For sodium, the atomic electron affinity is 0.55 eV. The atomic electron affinity of magnesium is not positive, as its atom forms no stable anion.